First-principles data

| compound | symmetry | system | expt. | method | remark | result |
|---|---|---|---|---|---|---|
| ordered In0.4Ga0.6Sb | Imm2 | - | - | PET-OMat-S (machine-learned potential) | - | Debye temperature Θ_D from the average sound velocity 213.8 K |
| MoTaS2Se2 | P-6m2 | - | - | rVV10 | - | mass per unit volume 6.688 g/cm^3; nearest-neighbor distance averaged over all atoms 2.534 angstrom; cell parameter a 3.359 angstrom; c 12.68 angstrom; average Ta-site bond length (6 nearest neighbors) 2.499 angstrom |
| ScPdZn3 | Pm-3m | - | - | DFT (r2SCAN) | - | enthalpy of formation -0.5 eV atom⁻¹ |
| C4H12Br6O4Ta2 | P-1 | - | volume 14.38 Å³/atom (100 K, diffraction) | HSE06+D3 | - | volume 15 Å³/atom |
| Ti2IrPd | P4/mmm | - | - | DFT (r2SCAN) | - | σ_abs/V for a small spherical nanoparticle in water at λ = 400–700 nm 12 μm²/μm³; σ_abs/V for a small spherical nanoparticle in water at λ = 700–1350 nm 4.7 μm²/μm³ |
| Ba2WO3N | Immm | - | - | DFT (r2SCAN) | - | K_0 131 GPa |
| TiVGe | I4/mmm | - | - | OFR2 | - | mean density of states in a window of roughly ±0.2 eV centred on E_F 0.548 states/eV per atom |
| K3AuSn4 | Pmmn | (010) surface, ending in K over Sn, from the bulk band edges | - | DFT (r2SCAN) | - | surface electron affinity (EA) 1.5 eV |
| Sr3ScTa2O9 | P-3m1 | - | - | DFT (r2SCAN) | - | volume 13 Å³/atom |
| CrBi3As | C2/c | - | - | r2SCAN+rVV10 | - | computed bandgap 0.0 eV |
| Cd3Ga2 | P-3m1 | - | - | HISS+SOC | without LO-TO splitting | highest optical phonon frequency at Γ 142 cm^-1 |
| chalcopyrite ZnSiAs2 | - | at 0.5 GPa | - | DFT-PBEsol | - | lowest zone-centre optic mode frequency (negative when imaginary) 71.44 cm^-1 |